{"formula": "LiP4N7", "sg": "C2/c, No. 15", "xc": "r2SCAN", "shortest P–N bond length [Å]": 1.57, "shortest Li–N bond length [Å]": 2.14}
{"formula": "Ga3PtSr", "sg": "I4mm, No. 107", "case": "at p = 5 GPa", "xc": "r2SCAN", "minimum optical phonon frequency ω_min at the Γ point (imaginary modes negative) [1/cm]": 79.12}
{"formula": "Hg2SeS", "sg": "P-4m2, No. 115", "xc": "r²SCAN+rVV10", "crystallographic density Dx [g/cc]": 7.80, "E_compound − E_competing phases [meV/atom]": 38, "crystal binding energy relative to isolated atoms [eV/atom]": 2.03, "density of states at the Fermi energy [per eV per atom]": 0.01}
{"formula": "H-terminated diamond(111) covered by ErAs", "xc": "r²SCAN with HSE06 band edges", "remark": "this method failed its lab check; 4f levels left out", "electron injection barrier [eV]": 1.94, "hole injection barrier [eV]": 3.36}
{"formula": "C9H6O7Sr", "sg": "P-1, No. 2", "case": "CB electrons", "xc": "HSE06 + spin-orbit coupling", "remark": "The electrons are so heavy that they may hop rather than move in bands, which the calculation assumes", "S (300 K, doping 1e+18 cm⁻³) [μV K⁻¹]": -685, "S (300 K, doping 1e+19 cm⁻³) [μV K⁻¹]": -487, "S (300 K, doping 1e+20 cm⁻³) [μV K⁻¹]": -288, "S (300 K, doping 1e+21 cm⁻³) [μV K⁻¹]": -83}
{"formula": "PtCo8", "sg": "I4/mmm, No. 139", "case": "[110] axis strained uniaxially by -0.5%", "xc": "PBEsol", "mean transverse normal strain [%]": 0.187}
{"formula": "BiAu2Ba2As", "sg": "P-6m2, No. 187", "xc": "r²SCAN+rVV10", "electron occupation of the 6p subshell per bismuth atom": 4.3, "bismuth 6p band centre (filled states only, Fermi level at zero) [eV]": -2.64, "electron occupation of the 4s subshell per arsenic atom": 1.8, "arsenic 4s band centre (filled states only, Fermi level at zero) [eV]": -11.09, "electron occupation of the 4p subshell per arsenic atom": 4.4, "arsenic 4p band centre (filled states only, Fermi level at zero) [eV]": -2.87}
{"formula": "IrCrHgO6", "sg": "C2, No. 5", "xc": "HSE06", "computed band gap Eg [eV]": 0.7}
{"formula": "RuB2(001) (Pmmn) grown on SnO2(110) (P4_2/mnm), coincidence cell 4", "xc": "r²SCAN+rVV10", "shortest nearest-neighbor distance across the interface [Å]": 1.92, "interface dipole Δ [eV]": -2.62}
{"formula": "NbAuSe4", "sg": "P2_1/c, No. 14", "xc": "r²SCAN+rVV10", "formation enthalpy [eV/atom]": -0.5}
{"formula": "NiHf3N", "sg": "Cmcm, No. 63", "xc": "PET-OMAD-S (machine-learned potential)", "G_Hill [GPa]": 83.73, "E_Hill [GPa]": 214.6, "Poisson's ratio (Voigt–Reuss–Hill average)": 0.282, "longitudinal sound velocity vl (polycrystalline) [km s⁻¹]": 4.557, "transverse acoustic velocity vT in polycrystalline form [km s⁻¹]": 2.513, "Debye temperature ΘD from the average sound velocity [K]": 336.3}
{"formula": "calcium fluorotitanate", "sg": "Fm-3m, No. 225", "measured": "CaTiF6 (R-3m): volume 16.99 Å³/atom (diffraction)", "xc": "PBEsol", "average volume per atom [Å3/atom]": 17}
{"formula": "BiAl2SbTe4", "sg": "P2/m, No. 10", "case": "at p = 2 GPa", "xc": "HSE06", "minimum optical phonon frequency ω_min at the Γ point (imaginary modes negative) [1/cm]": -37.68}
{"formula": "Zn2PdNb", "sg": "Fm-3m, No. 225", "xc": "r2SCAN", "largest atomic magnetic moment [Bohr magnetons]": 0.59, "saturation magnetic polarisation Js [T]": 0.00, "magnitude of the spin polarization at the Fermi level [%]": 0.00, "ferromagnetic stabilization energy relative to the lowest competing magnetic order [meV per magnetic atom]": -6}
{"formula": "Sn(100) bonded to NiSi2(111) (fluorite structure)", "xc": "r²SCAN+rVV10", "interfacial work of separation [J/m^2]": 1.34, "W_adh (upper limit 2 × metal surface energy) [J/m^2]": 1.19, "Young–Dupré contact angle [degrees]": 0, "interfacial distance [Å]": 2.36}
{"formula": "SrC2O4·H2O", "sg": "P-1, No. 2", "case": "hole-type charge carriers", "xc": "HSE06 + spin-orbit coupling", "remark": "The holes are so heavy that they may hop rather than move in bands, which the calculation assumes", "S (300 K, doping 1e+18 cm⁻³) [μV K⁻¹]": 771, "S (300 K, doping 1e+19 cm⁻³) [μV K⁻¹]": 573, "S (300 K, doping 1e+20 cm⁻³) [μV K⁻¹]": 375, "S (300 K, doping 1e+21 cm⁻³) [μV K⁻¹]": 179}
{"formula": "Ga5Rh6Y", "sg": "Cmmm, No. 65", "xc": "r2SCAN", "unscreened plasma frequency [eV]": 3.67, "RMS Fermi velocity [×10⁵ m/s]": 4.73, "ρλ [×10⁻¹⁶ Ω m²]": 19.8, "smallest intraband plasma frequency [eV]": 3.43, "largest intraband plasma frequency [eV]": 3.91, "resistivity–mean free path product along the best axis [×10⁻¹⁶ Ω m²]": 15.5}
{"formula": "beta-trisilicon tetranitride", "case": "pair made of antisite silicon on the nitrogen sublattice and a hafnium dopant on a silicon site (Si_N–Hf_Si)", "xc": "HSE06", "spin magnetic moment in the +1 charge state [Bohr magnetons]": 0, "spin magnetic moment in the 0 charge state [Bohr magnetons]": 1, "spin magnetic moment in the -1 charge state [Bohr magnetons]": 0, "spin magnetic moment in the -2 charge state [Bohr magnetons]": 1}
{"formula": "Ba2TeS", "sg": "P4/mmm, No. 123", "xc": "HSE06", "computed Eg^dir [eV]": 2.50, "computed band gap with SOC [eV]": 2.22, "computed Eg^dir (with SOC) [eV]": 2.22}
{"formula": "HfSeCl2", "sg": "R3m, No. 160", "xc": "PBEsol", "remark": "doubtful: the cell is unstable against strain in DFT", "G_Hill [GPa]": 25.90, "E_Hill [GPa]": 70.20, "elastic stiffness constant C11 [GPa]": 135.7, "elastic stiffness constant C12 [GPa]": 108.1, "elastic stiffness constant C13 [GPa]": 34.10, "elastic stiffness constant C33 [GPa]": 123.5}
{"formula": "KSbS2", "sg": "P-3m1", "xc": "BEEF-vdW", "reciprocal of the direction-averaged inverse hole effective mass [m₀]": 1.093, "G_Hill [GPa]": 22.12, "E_Hill [GPa]": 55.66, "elastic stiffness constant C11 [GPa]": 69.92, "elastic stiffness constant C12 [GPa]": 25.35}
{"formula": "Ru2ZnGe", "sg": "Fm-3m", "xc": "r2SCAN", "average volume per atom [Å3/atom]": 13}
{"formula": "Ga2ZnGeN4", "sg": "I-42m, No. 121", "case": "gallium vacancy (V_Ga)", "xc": "HSE06", "transition level ε(-2/-3) measured from the VBM [eV]": 2.34, "transition level ε(-2/-3) measured down from the CBM [eV]": 0.65}
{"formula": "CaSrGaSi", "sg": "Amm2", "xc": "PBEsol", "formation enthalpy [eV/atom]": -0.5}